1. cubic KCuZnF6 (No. 216): DFT-HSE06 volume 13 Å³ per atom
2. tetragonal MgZnTe2 (No. 115): DFT-PBE volume 32 Å³ per atom
3. orthorhombic Sr2CoO4 (No. 65): r2SCAN+U volume 13 Å³ per atom
4. trigonal Si9H (No. 164): DFT-PBE volume 20 Å³ per atom
5. hexagonal Ac3ZrSb3Te2 (No. 193): r2SCAN+rVV10 volume 32 Å³ per atom
6. fluorite-type tin dioxide: rev-vdW-DF2 volume 12 Å³ per atom; vs experimental value: SnO2 (P42/mnm): volume = 11.92 Å³/atom (diffraction)
7. monoclinic Zn2H4C(CO3)2 (No. 8): DFT-r2SCAN volume 11 Å³ per atom
8. fcc Ca (Fm-3m): DFT-PBEsol volume 41 Å³ per atom; vs experimental value: volume = 43.93 Å³/atom (298 K, diffraction)
9. orthorhombic NiMnS2 (No. 33): r2SCAN+rVV10 volume 19 Å³ per atom
10. ZnInGaS4 (I-4): DFT-HSE06 volume 23 Å³ per atom
11. rhombohedral LaOsI (No. 166): r2SCAN+rVV10 volume 32 Å³ per atom
12. tetragonal K5LiO2S (No. 123): r2SCAN+rVV10 volume 26 Å³ per atom
13. aragonite-type strontium carbonate: DFT-r2SCAN volume 13 Å³ per atom; vs experimental value: volume = 12.95 Å³/atom (diffraction)
14. Er2CBi (P63/mmc): DFT-r2SCAN volume 22 Å³ per atom
15. 2H-SiGe: DFT-PBEsol volume 21 Å³ per atom
16. tetragonal BeSTe4 (No. 82): DFT-r2SCAN volume 29 Å³ per atom